Simulation summary

compound, space group, system, functional, remark, result, measured
KInS, P21/m, +1% biaxial strain in the (001) plane, r2SCAN, -, strain energy 0.452 meV per atom; average in-plane stress (tensile positive) 0.236 GPa, -
TmAgSn, P63mc, -, HSE06, -, intrinsic σ/τ at room temperature 98 ×10¹⁸ per Ω m s; intrinsic σ/τ at 600 K 98 ×10¹⁸ per Ω m s; intrinsic σ/τ at 900 K 99 ×10¹⁸ per Ω m s, -
In4Te3, Pnnm, -, r2SCAN, no self-trapped carrier was found, stabilisation energy of the self-trapped hole relative to the delocalised hole 0.00 eV, -
MnI2, P-3m1, -, B3LYP, it relaxed far from the starting structure; in its own antiferromagnetic order, net magnetic moment μ 0.00 μB/atom, -
LaYF6, P42/m, -, r2SCAN, -, electron density-of-states effective mass 28 m₀; effective density of states for electrons at room temperature 3.7e+21 per cm³; gap to the next-higher conduction band 0.00 eV; m_h 5.0 m₀; m_dh* 5.6 m₀; valence band effective density of states N_v at room temperature 3.3e+20 per cm³, -
zinc-blende ZnTe, -, "substitutional hafnium on the zinc site, growth conditions giving the lowest defect formation energy", r2SCAN+rVV10 with HSE06 band edges, -, formation energy E_f of the defect with charge +2 for a Fermi level at the top of the valence band 0.25 eV; formation energy E_f of the defect with charge +1 for a Fermi level at the top of the valence band 1.23 eV; formation energy E_f of the defect with charge 0 for a Fermi level at the top of the valence band 2.80 eV; formation energy E_f of the defect with charge -1 for a Fermi level at the top of the valence band 4.87 eV; formation energy E_f of the defect with charge -2 for a Fermi level at the top of the valence band 7.01 eV; formation energy E_f of the defect with charge -3 for a Fermi level at the top of the valence band 9.72 eV, -
MgP4, P21/c, for T = 600 K, r2SCAN, -, cubic anharmonic force as a percentage of the harmonic force at classical thermal displacements 22; Γ_4ph as a percentage of Γ_total for heat-carrying phonons 17; percentage contribution of tunneling to thermal conductivity 8, -
Cs7Cd3Br13, I4/mcm, -, HSE06, -, computed band gap E_g 4.24 eV, -
Rb2NaEuCl6, Fm-3m, -, r2SCAN+rVV10, -, distance to the convex hull 40 meV per atom; atomisation energy per atom 3.62 eV per atom; mass density 3.09 g/cc, -
Sr3Sc2IrO9, P-3m1, -, r2SCAN shifted to the HSE06 gap, -, n(0) 2.38; ε_inf 5.68; refractive index at 589 nm 3.96; Δn (long-wavelength limit) 0.129; optical anisotropy Δn (589 nm) 1.823; threshold energy for direct absorption of 1 per micrometer 1.95 eV, -
SiO2, P1, -, r2SCAN, -, electron density-of-states effective mass 0.55 m₀; effective density of states for electrons at room temperature 1e+19 per cm³; gap to the next-higher conduction band 0.41 eV; m_h 8.9 m₀; m_dh* 8.6 m₀; valence band effective density of states N_v at room temperature 6.3e+20 per cm³, -
Sc3Pd4Si4, Immm, -, r2SCAN, -, bulk modulus B_0 147 GPa, -
Ga2SnGeO7, Cm, -, MACE-MPA-0 (machine-learned potential), -, formation energy -1.83 eV per atom, -
Cs3Pu(PO4)2, C2/m, -, r2SCAN+U, -, depth of the other spin channel's band edge below the valence band maximum 2.08 eV; opposite-spin CBM relative to the overall CBM 1.38 eV, -
Mg2CdZn2Se5, I-4m2, fixed Mg2CdZn2S5 cell, PBEsol, -, computed E_g^dir 1.986 eV, -
LaZn2Ga, P63/mmc, -, r2SCAN, -, La 5d contribution to N(E_F) in states per eV per La atom 0.37; La 4f contribution to N(E_F) in states per eV per La atom 0.072; Zn 3d contribution to N(E_F) in states per eV per Zn atom 0.006; Ga 4s contribution to N(E_F) in states per eV per Ga atom 0.048; Ga 4p contribution to N(E_F) in states per eV per Ga atom 0.17, -
BiInS2, C2/m, -, HSE06 + SOC, -, "relaxation-time-normalized conductivity at room temperature (undoped, third-highest principal value) 8.2 ×10¹⁸ per Ω m s; relaxation-time-normalized conductivity at 600 K (undoped, third-highest principal value) 8.3 ×10¹⁸ per Ω m s; relaxation-time-normalized conductivity at 900 K (undoped, third-highest principal value) 9.2 ×10¹⁸ per Ω m s", -
ordered CdSe0.75S0.25, Pmn21, hydrogen in an interstitial position, DD-RSH-CAM, further charges may be stable, trap level E_t − E_v (−1/+1) 2.20 eV; trap depth E_c − E_t (−1/+1) 0.05 eV, -
TaCu3Zn2, P4/mmm, -, r2SCAN+SOC, -, density of states within about 0.2 eV of the Fermi energy 0.384 states/eV per atom, -
CsScP2Se3S4, C2, -, r2SCAN+rVV10, -, atomic volume 27.5 Å^3/atom, -
SrBi2ScO6, R3, -, r2SCAN, -, bulk modulus B_0 111 GPa, -
alpha-Si3N4, P31c, (10-11) surface, r2SCAN+rVV10, may be polar, surface formation energy 3.21 J m⁻², Si3N4 (phase not stated): mean surface energy = 1.8 J/m² (clean powder surface)
cubic TaC (100) on a tetragonal BAsO4 (100) substrate, -, -, r2SCAN+rVV10, this method failed a lab check: work of separation, ideal work of separation (W_sep) 1.76 J m⁻², -
Ti3RuO8, Immm, -, HSE06, -, smallest principal electron effective mass 0.62 m₀; electron effective mass along the heaviest direction 2.1 m₀; electron density-of-states effective mass 1.1 m₀; effective density of states for electrons at room temperature 2.9e+19 per cm³; m_h 1.4 m₀; effective mass of holes m_h along the lowest-mass direction 0.85 m₀, -
Cd2Hf(CN2)N2, P-3m1, -, r2SCAN, -, electron DOS mass 0.39 m₀; hole DOS mass 1.97 m₀; smallest vertical gap to the next band up among states near the conduction band edge 1.67 eV; smallest principal value of the conduction-band effective mass tensor 0.32 m₀; electron effective mass in the heaviest direction 0.47 m₀; absolute CBM offset between spin channels 0.00 eV, -
NaErS2, R-3m, "Zr on Er's site, in the growth that favours it most", r2SCAN with HSE06 band edges, further charges may be stable, formation energy E_f of the defect with charge +1 for a Fermi level at the top of the valence band -2.17 eV; formation energy E_f of the defect with charge 0 for a Fermi level at the top of the valence band 0.21 eV; formation energy E_f of the defect with charge -1 for a Fermi level at the top of the valence band 3.60 eV, -
EuSi2, P6/mmm, -, SevenNet-0 (machine-learned potential), not the ground state, frequency of the lowest Γ-point optical mode (negative values denote imaginary frequencies) 54.83 cm^-1, -
ferroelectric LiNbO3, R3c, -, r2SCAN+D3, -, atomic volume 10.4 Å^3/atom, "volume = 10.61 Å³/atom (293 K, diffraction)"
Rb2Sb2Se3S, P1, "substitutional nitrogen on the selenium site, Wyck. 1a, frac. coords. 0.8 0.63 0.46", HSE06, further charges may be stable, trap level E_t − E_v (−1/0) 0.71 eV; trap depth E_c − E_t (−1/0) 1.43 eV, -
TiAl, I41/amd, -, r2SCAN, -, ρλ product along the least favorable axis 25.8 ×10⁻¹⁶ Ω m², -
Ni2IrCu, Cmmm, -, r2SCAN, -, volume scaling exponent of the magnetic moment 2.25; K 238 GPa, -
CuS3I, P1, -, r2SCAN+rVV10 shifted to the HSE06 gap, -, computed blueshift of the absorption onset from the bandgap 0.31 eV; threshold energy for direct absorption of 10 per micrometer 2.90 eV; α at 589 nm (direct transitions only) 0.00 per μm; η_max of an ideal 0.5 μm thick solar cell (direct transitions only) 8.3 %, -